First-principles data

PBEsol+DMFT gives MoTa₅ [P3̄m1, trigonal] an electronic specific heat coefficient Cel/T of 13.572 mJ/(mol K²).
PBEsol+DMFT gives LaRh2O6 [P-31m] (-1.2% biaxial strain in the (10-10) plane) an electronic specific heat coefficient Cel/T of 52.947 mJ/(mol K²).
PBEsol+DMFT predicts that Ir2RhPt [Pmm2] has an electronic specific heat coefficient Cel/T of 10.860 mJ/(mol K²).
PBEsol+DMFT gives Ti₂CGe MAX phase an electronic specific heat coefficient Cel/T of 5.024 mJ/(mol K²). As measured, Ti2CGe (P63/mmc) has a Sommerfeld coefficient of 4.8 mJ/(mol K²) (at low temperatures, from the heat capacity).
PBEsol+DMFT predicts that Al₅Zn₂Ti [C2/m, monoclinic] (biaxially strained by +2% in the (010) plane) has an electronic specific heat coefficient Cel/T of 6.816 mJ/(mol K²).
PBEsol+DMFT gives Ti2VAlN2 [Imm2] an electronic specific heat coefficient Cel/T of 12.708 mJ/(mol K²).
PBEsol+DMFT predicts that MoB₄ [P6₃/mmc, hexagonal] has an electronic specific heat coefficient Cel/T of 1.545 mJ/(mol K²).
PBEsol+DMFT gives Al₃MnZr₃Si₂ [P6̄2m, hexagonal] an electronic specific heat coefficient Cel/T of 10.728 mJ/(mol K²).
PBEsol+DMFT predicts that MgNi2P2 [Fmmm] has an electronic specific heat coefficient Cel/T of 5.290 mJ/(mol K²).
PBEsol+DMFT gives the (101̄0) surface of Al₂Fe₃Si [P6₃/mmc, hexagonal] (thickness t = 4.1 Å) an electronic specific heat coefficient Cel/T of 119.34 mJ/(mol K²).
PBEsol+DMFT gives Al₂Co₄NbTa [P4/mmm, tetragonal] an electronic specific heat coefficient Cel/T of 44.888 mJ/(mol K²).
PBEsol+DMFT gives the (110) surface of Pd₄MnTi₃ [P4/mmm, tetragonal] (thickness t = 4.4 Å) an electronic specific heat coefficient Cel/T of 30.872 mJ/(mol K²).